First-principles data

When Ti2Ta2VB6 in Cmmm is calculated with r2SCAN, the ΔEf is -0.90 eV atom⁻¹.
We ran GW (G₀W₀@r2SCAN) on hexagonal diamond Si (biaxial ε∥ = +1.5%, (10-10) plane) and found that its computed band gap is 0.87 eV. When unstrained Si (4-layer polytype, P63/mmc) is measured, the band gap is 1.2 eV (optical transmission).
We ran Boltzmann equation in PET-MAD, on a structure that the potential relaxed and DFT didn't on BaSnGe in P3m1 (temperature: 300) and found that its direction-averaged lattice thermal conductivity at 300 K from the phonon BTE with a machine-learning interatomic potential is 4.54 W m⁻¹ K⁻¹, its MLIP-BTE lattice thermal conductivity κL in the best-conducting direction at 300 K is 4.73 W m⁻¹ K⁻¹, its lowest directional lattice thermal conductivity at 300 K from the Boltzmann transport equation with a machine-learning interatomic potential is 4.16 W m⁻¹ K⁻¹, its lattice thermal conductivity anisotropy ratio κ_max/κ_min at 300 K (BTE, machine-learned potential) is 1.14, its isotopically pure mean κL at 300 K (MLIP, BTE) is 4.60 W m⁻¹ K⁻¹ and its average fractional linewidth Γ/ω at T = 300 K from the phonon BTE with an ML potential is 1.62 %.
We ran HSE06 on Ti2Sn in Cmmm and found that its computed band gap is 0.00 eV.
When MgFe2Se4 in P-1 is calculated with r2SCAN, the density ρ is 4.91 g/cm3 and the crystal binding energy relative to isolated atoms is 3.63 eV atom⁻¹.
We ran r2SCAN+rVV10 on KLiCeS3 in P21/m and found that its me* (DOS) is 26 mₑ, its effective density of states in the conduction band at 300 K is 3.4e+21 cm^-3, its energy separation between the two lowest conduction bands is 0.00 eV, its effective mass (holes) is 6.5 mₑ, its valence-band density-of-states effective mass is 8.9 mₑ and its effective DOS Nv (T = 300 K) is 6.7e+20 cm^-3.
We ran r2SCAN+SOC on holes in Sn3GeO5 in P21 and found that its maximum S²σ/τ at 300 K is 4.0 ×10¹⁰ W/(m K² s), its maximum S²σ/τ at 600 K is 13 ×10¹⁰ W/(m K² s) and its maximum S²σ/τ at 900 K is 21 ×10¹⁰ W/(m K² s).
We ran r2SCAN on Sc2Co4Ga3 in Cmce and found that its Sc 3d projected DOS at the Fermi level (states/eV per Sc atom) is 0.44, its Co 3d projected DOS at the Fermi level (states/eV per Co atom) is 0.52, its Ga 4s projected DOS at the Fermi level (states/eV per Ga atom) is 0.028 and its Ga 4p projected DOS at the Fermi level (states/eV per Ga atom) is 0.28.
When Tl3Ga3SSe5 in Cm is calculated with LDA (remark: doubtful: the gap is so narrow that the bands may be crossed or inverted), the computed band gap is 0.09 eV.
When NiAl2TeO6 in C2/c is calculated with r2SCAN+U, the θCW is 1.1 K.
We ran r2SCAN on LaMgCuP2 in P3m1 and found that its me* (DOS) is 1.6 mₑ, its effective density of states in the conduction band at 300 K is 5.2e+19 cm^-3, its energy separation between the two lowest conduction bands is 1.26 eV, its effective mass (holes) is 0.53 mₑ, its valence-band density-of-states effective mass is 1.0 mₑ and its effective DOS Nv (T = 300 K) is 2.5e+19 cm^-3.
When Hf3Ru2Cu in P4/mmm is calculated with r2SCAN, the unscreened free-carrier plasma energy ħω_p is 4.07 eV, the smallest principal Drude plasma energy ħω_p is 3.46 eV, the lowest volume plasmon energy Ep is 13.02 eV, the solar absorptance of an opaque sample is 46 %, the T_vis of a 10 nm film is 24 % and the hyperbolic bandwidth is 0.00 eV.